Calculated properties

Compound; Space group; System; Theory; Remark; Theoretical band gap [eV]; observed
C10H6S2; P-1, No. 2; at 1 GPa; SCC-DFTB+LJ (tight binding); -; 2.65; -
V4O7F5; P1, No. 1; -; r2SCAN+U; -; 1.20; -
CoGeF4; C2/c, No. 15; -; r²SCAN; -; 1.87; -
MoPt2; Immm, No. 71; -1.5% uniaxial strain along [100]; BEEF-vdW; -; 0.00; -
TlIrTe2; P-3m1; -; HISS; -; 0.00; -
Rb2CuPd2S4; C2/m, No. 12; -; HSE06; -; 1.57; -
CoPO4 (cobalt(III) phosphate); Pna21, No. 33; -; r2SCAN+U; -; 1.68; -
Ta13Mo3; Amm2; -; r²SCAN; -; 0.00; -
CeBr3Cl; C2/m, No. 12; -; HSE06; -; 1.92; -
CaLaFeO4; I4mm, No. 107; -; HSE06; -; 3.70; -
Ca2Cu2Si; C2/c, No. 15; -; r²SCAN; -; 0.00; -
K4NaCd3F12; Im-3m, No. 229; -; HSE06; -; 0.00; -
NaBaSc(BO3)2; R-3; -; HSE06; -; 5.83; -
wurtzite-derived Zn2PN3; -; -; PBE0; -; 4.92; band gap = 4.2 eV (powder, N K-edge X-ray emission and absorption spectroscopy)
K4InBrCl4; Cm, No. 8; +2.4% biaxial strain in the (001) plane, other dimensions held; SOGGA; -; 3.22; -
CdAl4As4S; R3m, No. 160; -0.5% biaxial strain in the (10-10) plane; HSE06; -; 2.23; -
Mo2Co3Si4; Imm2; (010) surface, 5.8 Å film; r²SCAN; -; 0.00; -
SrGaN; P4/nmm, No. 129; -; HSE06; -; 0.00; -
Zn2SiO4 (zinc silicate); R-3, No. 148; -; GW (G₀W₀@r2SCAN); -; 5.94; band gap = 5.4 eV (willemite)
Ti3Al2; R-3m, No. 166; -; r²SCAN; -; 0.00; -
Lu4NiGa12; Im-3m, No. 229; -; r²SCAN; -; 0.00; -
sulvanite copper niobium selenide; -; -; HSEsol; -; 2.21; band gap = 2.13 eV (optical)
ZrSn2F8; C2/m, No. 12; -; HSE06; -; 4.88; -
Li4Dy3HoTe8; R-3m, No. 166; -; HSE06; 4f levels left out; 1.54; -
In6As5Sb; Pmm2; -; LAK; -; 0.16; -
beta-silver cadmium iodide; I-42m, No. 121; -; HSE06; -; 2.82; -
CrPd5Ag2; I4/mmm, No. 139; -; r²SCAN; -; 0.00; -
Mo3SCl7; P3m1; -; HSE06; -; 2.26; -
ScZrRuAu; P4mm, No. 99; -; HSE06; -; 0.00; -
C8H10N4NiO6S2; P-1; -; HSE06; -; 3.58; -
NbS (niobium monosulfide); P63/mmc, No. 194; started as wurtzite; MS-PBEl; -; 0.00; -
zinc-blende cadmium(II) sulfide; F-43m, No. 216; -; GW (G₀W₀@HSE06); -; 2.50; band gap = 2.4 eV (zincblende, 300 K, direct)